crystal; symmetry; case; lab value; functional; remark; result
hexagonal WS2; P-6m2; holes; -; HSE06+SOC; -; "absolute Seebeck coefficient S(T = 300 K) at doping level N = 1e+18 cm⁻³ 439 μV K⁻¹; absolute Seebeck coefficient S(T = 300 K) at doping level N = 1e+19 cm⁻³ 245 μV K⁻¹; absolute Seebeck coefficient S(T = 300 K) at doping level N = 1e+20 cm⁻³ 78 μV K⁻¹; absolute Seebeck coefficient S(T = 300 K) at doping level N = 1e+21 cm⁻³ 38 μV K⁻¹"
W2FePt; I4/mmm; -; -; r2SCAN; -; ΔEf 0.00 eV/atom
tetragonal Zr3Cu2Au; P4mm; -; -; r2SCAN; -; electronic density of states at the Fermi level N(EF) 0.61 per eV per atom
monoclinic In2V2O7; Cm; -; -; r2SCAN+U; -; net magnetic moment μ 0.18 μB per atom
hexagonal Ti12Al4C7P; P-6m2; pair in the far arrangement; -; r2SCAN; -; closest separation of the P atom pair 6.699 Å
tetragonal Al2S3; I41/amd; -; -; r2SCAN; -; bulk modulus B 78 GPa
tetragonal MgHg2Zn2Se5(100); I-4m2; thickness t = 6.2 Å; -; HISS; -; calculated energy gap 2.33 eV
orthorhombic Sr4BiSbN; Cmcm; -; -; r2SCAN+rVV10; -; net magnetic moment μ 0.03 μB per atom
tetragonal HfZr2P2; P4/mbm; -; -; r2SCAN; -; calculated Eg^SOC 0.00 eV
LuAG (Lu3Al5O12); -; point defect H(i); -; DD-RSH-CAM; -; "charge-state transition level (+1/−1) referenced to the VBM 5.76 eV; charge-state transition level (+1/−1) under the CBM 2.77 eV"
orthorhombic EuIrGa2; Cmcm; -; -; r2SCAN; -; "mean Bader charge on europium atoms 1.34 e; mean Bader charge on iridium atoms -1.56 e; mean Bader charge on gallium atoms 0.11 e"
L21 MnCo2Ge; -; +1.6% biaxial strain parallel to (001); -; PBEsol; -; volume 11.4 Å³ per atom
RbHgTlCl6; P312; -; -; HSE06; -; ΔEf -1.03 eV/atom
Cu2OSe; I-42d; -; -; PET-OMat-S (machine-learned potential); -; lowest ω_opt(Γ) (< 0 if imaginary) 33.03 cm⁻¹
orthorhombic Ta3MoS6Se2; Imm2; point defect Nb(Ta) (next to 4 S and 2 Se), 1 out of 6; -; PET-OMat-S (machine-learned potential); doubtful: it includes the strain energy of another functional's geometry; substitutional energy -0.02 eV
monoclinic Zn2Ni3O8; C2/m; -; -; r2SCAN+U; -; "vib. free energy (50 K) 78 meV atom⁻¹; vib. free energy (100 K) 78 meV atom⁻¹; vib. free energy (200 K) 71 meV atom⁻¹; vib. free energy (298 K) 59 meV atom⁻¹; vib. free energy (600 K) -12 meV atom⁻¹; vib. free energy (1000 K) -161 meV atom⁻¹"
orthorhombic Y3TaB7; Cmcm; -; -; r2SCAN; -; "mean Bader charge on yttrium atoms 1.65 e; mean Bader charge on tantalum atoms 1.31 e; mean Bader charge on boron atoms -0.89 e"
rhombohedral CdSnO3; -; [11-20] axis strained uniaxially by +0.75%; -; PBEsol; -; lowest ω_opt(Γ) (< 0 if imaginary) 102.3 cm⁻¹
tetragonal La4SiAs2(211); I-42d; terminated by a half layer of La, with 2 La and 2 As beneath; -; r2SCAN+rVV10; -; workfunction 2.32 eV
monoclinic Sc2Cu2Zn3(20-1); C2/m; terminated by a half layer of Sc, with Sc beneath; -; r2SCAN; -; workfunction 2.92 eV
rhombohedral Mg4Ag2Au; R-3m; -; -; r2SCAN; -; "electron occupation of the 4d subshell per silver atom 9.9; occupied Ag 4d band centre relative to EF -5.51 eV; electron occupation of the 5d subshell per gold atom 9.8; occupied Au 5d band centre relative to EF -5.15 eV"
tetragonal NdTiGe; P4/nmm; -; -; r2SCAN; -; "average volume of neodymium atoms by Bader partitioning 23.9 Å^3; average volume of titanium atoms by Bader partitioning 14.2 Å^3; average volume of germanium atoms by Bader partitioning 30.1 Å^3"
monoclinic ICl3; P21/c; point defect O(Cl), on the 4e position, fractional coordinates 0.25, 0.75, 0.3; -; r2SCAN+rVV10 with HSE06 band edges; -; "zero-phonon line energy E_ZPL for capture of an electron by the defect with charge 0 1.31 eV; E_rel (e⁻ capture at q = 0) 0.76 eV; ⟨ħω⟩ (e⁻ capture, initial q = 0) 38 meV; lower bound on the Huang–Rhys factor S for electron capture in charge state 0 19.8; classical barrier for nonradiative electron capture in the 0 charge state 0.10 eV; emission maximum assuming radiative electron capture by a center of charge 0 0.55 eV"
Cu2Cd0.625Zn0.375GeS4; Pmn21; disordered solid solution; -; r2SCAN; -; volume 19.3 Å³ per atom
rhombohedral NaZn4As3; R-3m; -; -; r2SCAN; -; "Frohlich constant for electrons 0.807; polaron binding energy E_pol (electron) 15 meV; conduction-band polaron mass 0.27 m_0; hole Fröhlich parameter αh 1.03; binding energy of the hole polaron 19 meV; polaron mass for holes 0.59 m_0"
tetragonal NiPt3Zn4; I4/mmm; -; -; r2SCAN; -; ΔEf -0.53 eV/atom
monoclinic Sr2GaTaO6; C2/m; -; Sr2GaTaO6 (I4/m): volume 12.27 Å³/atom (298 K, diffraction); PBEsol; -; volume 12.2 Å³ per atom
tetragonal LiBa2Sr2AlMo2O12; I41/amd; -; -; r2SCAN; -; "D_calc 5.82 g/cm3; decomposition energy ΔEd (compound minus competing phases) 11 meV atom⁻¹; cohesive energy per atom 5.75 eV/atom"
cubic Fe2TiSi; Fm-3m; -; -; r2SCAN+rVV10; -; ΔEf -0.55 eV/atom
rhombohedral LaPdCuGa; R3m; -; -; r2SCAN; -; "reflectance at a wavelength of 450 nm 44 %; reflectance at a wavelength of 550 nm 47 %; reflectance at a wavelength of 633 nm 58 %; reflectance at a wavelength of 650 nm 60 %"
rhombohedral Li2CaTi3Sb2Te3; R3m; -; -; r2SCAN; -; net magnetic moment μ 0.00 μB per atom
BaCa2SbP; P4mm; at 300 K; -; r2SCAN+rVV10; -; "κ_lat (a axis) 3.0 W/mK; lattice thermal conductivity along the b axis 3.0 W/mK; LTC along the c-axis 1.7 W/mK"